First-principles data

tetragonal Pd1 Pt1 Rh6 (space group No. 123) by r2SCAN -> average QTAIM charge of Rh 0.06 e, average QTAIM charge of Pd -0.08 e, average QTAIM charge of Pt -0.28 e
cubic Cr1 F6 In2 Li1 (space group No. 225) by r²SCAN+U -> energy above the hull (EAH) 61 meV/atom, density ρ 4.86 g/cm3
SrPdAs2O6 (space group R3m) by r2SCAN -> calculated band gap 1.14 eV
a-Al2O3/PtSi3 interface by r²SCAN with HSE06 band edges (remark: a learned potential made the glass; doubtful) -> barrier height Φ_Bp 4.245 eV
rhombohedral Bi1 Sb1 Te3 (space group No. 160) by r²SCAN+rVV10 (remark: without LO-TO splitting) -> highest-frequency Γ mode without LO–TO splitting 164 cm^-1 [measured: Bi1 Sb1 Te3 (alloy, R-3m): highest zone-centre phonon = 155.5 cm⁻¹ (Raman)]
orthorhombic In2 La1 Pd1 Si1 (space group No. 44) by HSEsol -> DOS within ~0.2 eV of E_F 0.191 states/eV per atom
CeTcMnSi2 (space group I-4m2) by r2SCAN -> Mn 3d PDOS per atom integrated over occupied states 5.7, centroid of the occupied Mn 3d PDOS (E_F = 0) -2.59 eV, Si 3p PDOS per atom integrated over occupied states 2.9, centroid of the occupied Si 3p PDOS (E_F = 0) -3.07 eV
monoclinic C16H6O8Pb2 (space group No. 12), free carriers (electrons) by r²SCAN + SOC -> thermoelectric power (TEP) at room temperature with doping of 1e+18 per cubic centimetre -554 uV/K, thermoelectric power (TEP) at room temperature with doping of 1e+19 per cubic centimetre -356 uV/K, thermoelectric power (TEP) at room temperature with doping of 1e+20 per cubic centimetre -163 uV/K, thermoelectric power (TEP) at room temperature with doping of 1e+21 per cubic centimetre -51 uV/K
trigonal O2 S1 Sc2 (space group No. 164) by RPA@r²SCAN -> formation enthalpy -3.36 eV/atom [measured: O2 S1 Sc2 (hexagonal, P63/mmc): formation enthalpy = -1828 kJ/mol (298 K)]
CoSi2 (110) grown on AgGaSe2 (101) by r²SCAN+rVV10 -> minimum interfacial distance 2.39 Å, interface dipole potential 0.348 eV
monoclinic As4 Ba1 Mg2 Sr3 (space group No. 8) by DD-r²SCANH -> calculated E_g (direct) 2.053 eV
hexagonal Ga1 Hf1 Zn1 (space group No. 187) by r2SCAN -> L* 75, CIE 1976 a* coordinate -1, CIELAB b* 4, chroma in the CIE L*a*b* colour space 4